crystal; symmetry; case; functional; remark; result; measured
monoclinic SnTeO4; C2; -; r2SCAN+rVV10; -; "density 6.51 g/cm³; formation energy ΔE_cp relative to the most competing phases 27 meV/atom; cohesive energy of the solid 4.41 eV atom⁻¹"; -
rhombohedral CuAlO2(01-12) grown on orthorhombic GeSe(100); -; -; r2SCAN+rVV10 with HSE06 band edges; -; "valence band offset E_v(film) − E_v(substrate) -0.79 eV; conduction band offset E_c(film) − E_c(substrate) 1.38 eV"; -
monoclinic SrFe3O(PO4)3; P2_1/m; at 300 K; r2SCAN+U; -; "third-order anharmonic force in classically sampled thermal configurations as a percent of the harmonic force 14; 100 × τ_4ph⁻¹/τ_total⁻¹ for heat-carrying modes 17; off-diagonal contribution to lattice thermal conductivity in percent 20"; -
C6H12Cl4N2O2Sn; P-1; -; r2SCAN+rVV10; -; "Bader partial charge averaged over N sites -1.33 e; Bader partial charge averaged over H sites 0.21 e; Bader partial charge averaged over Sn sites 2.10 e; Bader partial charge averaged over C sites 0.46 e; Bader partial charge averaged over O sites -1.27 e; Bader partial charge averaged over Cl sites -0.56 e"; -
NaCl-type tin monophosphide; -; -; r2SCAN; metallic, and in good metals electrons carry most of the heat; "bulk modulus divided by modulus of rigidity 1.66; speed of sound (longitudinal) 5.05 km s⁻¹; v_t 2.92 km s⁻¹; average sound velocity 3.24 km s⁻¹; Debye temperature 347 K; minimum lattice thermal conductivity κ_min 0.79 W m-1 K-1"; -
monoclinic TlCdVBr6; C2; -; r2SCAN+U+rVV10; -; spacing between the uppermost valence band and the next one of like spin 0.01 eV; -
monoclinic CaCrSi2O6; C2/c; -; r2SCAN+U; -; "Bader partial charge averaged over Ca sites 1.64 e; Bader partial charge averaged over Cr sites 1.54 e; Bader partial charge averaged over Si sites 3.32 e; Bader partial charge averaged over O sites -1.64 e"; -
GaP; P42/mnm; (001) surface, 3.8 Å film; SCAN+rVV10; -; calculated energy band gap 2.36 eV; bulk GaP (zinc blende, F-43m): band gap = 2.34 eV (10 K)
tetragonal K2Yb2BiP; P4mm; -; r2SCAN+rVV10; -; "electron density-of-states effective mass 0.79 mₑ; CB effective density of states at 300 K 1.7e+19 cm^-3; energy difference between the first and second conduction bands 0.35 eV; splitting of the top two valence bands 0.00 eV"; -
gamma''-NbNi3; -; (112) facet, no spin; r2SCAN; -; surface energy σ 2.41 J m⁻²; -
cubic Cu3In7; Im-3m; -; r2SCAN; metallic, and in good metals electrons carry most of the heat; "bulk modulus divided by modulus of rigidity 4.52; speed of sound (longitudinal) 3.26 km s⁻¹; v_t 1.35 km s⁻¹; average sound velocity 1.52 km s⁻¹; Debye temperature 165 K; minimum lattice thermal conductivity κ_min 0.44 W m-1 K-1"; -
tetragonal DyMn2GeSi; I4mm; on the lattice of LaMn2GeSi; PBEsol+DMFT; -; "long-time d-shell moment in the paramagnet (maximum over sites) 2.295 μB; max. d-shell μ_inst 2.839 μB"; -
orthorhombic MgPt3Cu2; Cmmm; -; r2SCAN; -; calculated fundamental gap including spin–orbit effects 0.00 eV; -
tetragonal Ni3Zn2In; P4/mmm; -; r2SCAN; -; "unsigned quadrupole coupling constant (QCC) of In 82.9 MHz; In NQR frequency ν_NQR (highest line) 13.8 MHz"; -
trigonal LiTlZrF6; P-31c; -; r2SCAN; -; electron band mass 1.90 mₑ; -
Ga7AlSb8; F-43m; Ga vacancy, site 4a at 0 0 0, in the growth that favours it most; r2SCAN+rVV10 with HSE06 band edges; -; formation energy ΔE_f with the Fermi level at the center of the bandgap 1.53 eV; -